Sr2MgRhO6 (space group I4/m, No. 87) by DFT (r2SCAN) => compression modulus 139 GPa
TlCu3Se2 (space group C2/m, No. 12) by DFT (r2SCAN) => compression modulus 45 GPa
CsVN2 (space group Fd-3m, No. 227) by DFT (r2SCAN) => compression modulus 116 GPa
ReIrB (space group P63mc) by DFT (r2SCAN) => compression modulus 361 GPa
MoW2B6 (space group R-3m, No. 166) by DFT (PBEsol) => compression modulus 328 GPa
Sr2Zn4GaAl3 (space group P-4m2, No. 115) by DFT (r2SCAN) => compression modulus 58 GPa
ThHS (space group I4/mmm, No. 139) by r2SCAN+rVV10 => compression modulus 101 GPa
Ba8AuSb5 (space group I-4, No. 82) by r2SCAN+rVV10 => compression modulus 29 GPa
Al2S2Te (space group I41md) by DFT (LDA) => compression modulus 31 GPa
Tb3ScS6 (space group Ia-3) by DFT (r2SCAN) => compression modulus 71 GPa
Sr2Pt4GeSi3 (space group P-4m2, No. 115) by DFT (r2SCAN) => compression modulus 124 GPa
YMnGa (space group Imma, No. 74) by DFT (r2SCAN) => compression modulus 72 GPa
Sc8P4Se3S (space group Fmm2, No. 42) by PET-OMAD-S (machine-learned potential) => compression modulus 87 GPa
MgHfRhGa (space group F-43m, No. 216) by DFT (PBEsol) => compression modulus 130 GPa
LaMg5Ir2 (space group Immm, No. 71) by DFT (r2SCAN) => compression modulus 68 GPa
Sc4Ni2RhCu (space group R-3m, No. 166) by DFT (r2SCAN) => compression modulus 117 GPa
C15H8Br2N2 (space group P-1, No. 2) by r2SCAN+rVV10 => compression modulus 10 GPa
SrSbO2Te (space group Cmcm) by DFT (r2SCAN) => compression modulus 44 GPa
zirconium ditelluride (ZrTe2) (space group C2/m, No. 12) by DFT (r2SCAN) => compression modulus 34 GPa
Cu2Be4SiO8 (space group P42/mcm, No. 132) by r2SCAN+U => compression modulus 178 GPa
monoclinic TaNi3 by DFT (r2SCAN) => compression modulus 244 GPa
magnesium dititanate (MgTi2O5) (space group P21, No. 4) by DFT (r2SCAN) => compression modulus 174 GPa [expt.: MgTi2O5 (Cmcm): bulk modulus 167 GPa (single crystal, high-pressure single-crystal X-ray diffraction to 8 GPa)]
CsHgAlCl6 (space group P312, No. 149) by DFT (r2SCAN) => compression modulus 19 GPa
Mn2Ga (space group Pnma) by DFT (r2SCAN) => compression modulus 77 GPa
cubic strontium fluoride by PET-OMAD, Reuss's bound at 300 K, on a structure that the potential relaxed and DFT didn't => compression modulus 64 GPa [expt.: bulk modulus 70 GPa (fluorite)]
Mo3Au2 (space group I4/mmm, No. 139) by DFT (PBEsol) => compression modulus 218 GPa
Ti4B2N3 (space group P-3m1, No. 164) by DFT (r2SCAN) => compression modulus 282 GPa
Hg3S2I2 (space group Imma, No. 74) by r2SCAN+rVV10 => compression modulus 23 GPa
CaCuF4 (space group I4/mcm) by DFT (r2SCAN) => compression modulus 88 GPa
VCrPdAu (space group I-4m2, No. 119) by DFT (r2SCAN) => compression modulus 146 GPa
PbHg6In8Te20 (space group I-4, No. 82) by r2SCAN+rVV10 => compression modulus 29 GPa
C5H6N2O5 (space group P-1, No. 2) by r2SCAN+rVV10 => compression modulus 22 GPa